{"formula": "Lu₂Cu(SO₄)₂(TeO₃)₂", "sg": "#2", "xc": "r2SCAN+U", "average Bader volume per Lu atom [Å^3]": 11.8, "average Bader volume per Cu atom [Å^3]": 9.0, "average Bader volume per Te atom [Å^3]": 19.9, "average Bader volume per S atom [Å^3]": 3.5, "average Bader volume per O atom [Å^3]": 15.3}
{"formula": "ZrNbCr₄", "sg": "#216", "xc": "DFT-r2SCAN", "principal EFG component V_zz at the Zr site [×10²¹ V/m²]": 0.00, "principal EFG component V_zz at the Nb site [×10²¹ V/m²]": 0.00, "principal EFG component V_zz at the Cr site [×10²¹ V/m²]": -1.31, "Cr-site field-gradient asymmetry parameter": 0.00, "magnitude of C_Q(Cr) [MHz]": 4.76, "highest Cr NQR frequency [MHz]": 2.38}
{"formula": "InAl₂N₃", "sg": "#36", "xc": "r2SCAN+rVV10", "BTE-calculated LTC along the a axis at room temperature using r2SCAN [W/(m·K)]": 62.83, "lattice thermal cond. κ_latt ∥ b (T = 300 K, r2SCAN, Boltzmann eq.) [W/(m·K)]": 67.96, "lattice thermal conductivity κ_L in the c direction at room temperature from the phonon BTE with the r2SCAN functional [W/(m·K)]": 66.16, "phonon mean free path at 50% cumulative lattice thermal conductivity at room temperature (BTE, r2SCAN) [nm]": 784.6, "mean κ_lat at room temperature with no phonon–isotope scattering (r2SCAN phonon BTE) [W/(m·K)]": 65.86, "four-phonon scattering rate of heat-carrying phonons normalized to their total rate at room temperature (Boltzmann equation, r2SCAN functional) [%]": 2.7}
{"formula": "SnNS", "sg": "P21/c", "case": "electrons", "xc": "HSE06 with spin–orbit coupling", "Seebeck coefficient S at room temperature and doping concentration 1e+18 cm⁻³ [μV/K]": -500, "Seebeck coefficient S at room temperature and doping concentration 1e+19 cm⁻³ [μV/K]": -304, "Seebeck coefficient S at room temperature and doping concentration 1e+20 cm⁻³ [μV/K]": -128}
{"formula": "α-HgS", "xc": "HSE06+D3", "lowest ω_opt(Γ) (< 0 if imaginary) [cm^-1]": 32.66}
{"formula": "LaC₂", "sg": "#12", "xc": "DFT-r2SCAN", "bulk elastic modulus [GPa]": 96, "experimental value": "LaC2 (tetragonal CaC2-type, I4/mmm): bulk modulus = 76.3 GPa (300 K, synchrotron powder XRD in diamond anvil cell)"}
{"formula": "Ir₃W gate on hafnium oxide", "xc": "r2SCAN with HSE06 band edges", "remark": "a learned potential made the glass; doubtful", "p-type Schottky barrier [eV]": 3.177}
{"formula": "TiPd₅Cu₂", "sg": "#139", "case": "(100) surface, 5.9 Å slab", "xc": "EAM (force field)", "surface energy σ [J m⁻²]": 1.58}